Calculated properties

compound	space group	functional	remark	result	experiment
C₁₄H₁₆CdN₂O₆S	C2/c	r²SCAN+rVV10	-	E_above_hull 149 meV per atom; energy of cohesion 4.84 eV per atom; mass density 2.10 g/cc	-
Ra2Pb3O8	C2/m	r²SCAN	-	E_above_hull 9 meV per atom; energy of cohesion 4.26 eV per atom; mass density 8.32 g/cc; SOC-corrected formation energy -1.580 eV per atom	-
Li₄GaTaO₆	C2	r²SCAN	-	E_above_hull 40 meV per atom; energy of cohesion 5.35 eV per atom; mass density 5.68 g/cc; SOC-corrected formation energy -2.505 eV per atom	-
TiSb3(PO4)6	R3	r²SCAN+U	-	E_above_hull 20 meV per atom; mass density 3.56 g/cc; SOC-corrected formation energy -2.266 eV per atom	-
PbV2O6	C2/m	r²SCAN+rVV10	-	E_above_hull 12 meV per atom; energy of cohesion 5.67 eV per atom; mass density 5.45 g/cc; SOC-corrected formation energy -2.290 eV per atom	PbV2O6 (Pnma): density 5.88 g/cm³; PbV2O6 (Pnma): formation enthalpy -1842 kJ/mol (room-temperature solution calorimetry)
BaSnSiS₄	P2₁/m	r²SCAN+rVV10	-	E_above_hull 21 meV per atom; energy of cohesion 4.52 eV per atom; mass density 3.92 g/cc; SOC-corrected formation energy -1.256 eV per atom	-
Rb₆SrBr₈	R3̄	r²SCAN+rVV10	-	E_above_hull 26 meV per atom; energy of cohesion 3.31 eV per atom; mass density 3.58 g/cc	-
ordered Rb₂.₅Na₀.₅Bi	P6₃/mmc	r²SCAN+rVV10	-	E_above_hull 49 meV per atom; energy of cohesion 1.74 eV per atom; mass density 3.61 g/cc; SOC-corrected formation energy -0.445 eV per atom	-
gamma-Ca₂GeO₄	-	r²SCAN	-	E_above_hull 0.0 meV per atom; energy of cohesion 5.58 eV per atom; mass density 3.56 g/cc	density 3.53 g/cm³ (γ, olivine type)
K₂ZnTiSe₄	I4̄	r²SCAN+rVV10	-	E_above_hull 71 meV per atom; energy of cohesion 3.63 eV per atom; mass density 3.61 g/cc	-
KBiCl₆	P1	r²SCAN+rVV10	-	E_above_hull 89 meV per atom; energy of cohesion 2.61 eV per atom; mass density 3.31 g/cc; SOC-corrected formation energy -1.137 eV per atom	-
Cu₃Co₃Te₂O₁₆	P1	r²SCAN+U	One compound that might be among its lowest competing phases, Cu5Co19O32 (structure by analogy, space group R3m, with 56 atoms in its primitive cell), went uncalculated, so the energy above the hull may be too low	E_above_hull 115 meV per atom	-
Tl3MnIn3Cl8	R-3m	r²SCAN+U+rVV10	-	E_above_hull 88 meV per atom; mass density 4.39 g/cc; SOC-corrected formation energy -1.067 eV per atom	-
Mg₂In₃TiS₈	R3̄m	r²SCAN	-	E_above_hull 33 meV per atom; energy of cohesion 3.95 eV per atom; mass density 3.77 g/cc	-
Rb4CdNp3O12	Im-3m	r²SCAN+U	-	E_above_hull 0.0 meV per atom; mass density 7.12 g/cc	-
Cs3SrPu2Br9	P-3m1	r²SCAN+U	-	E_above_hull 11 meV per atom; mass density 4.44 g/cc	-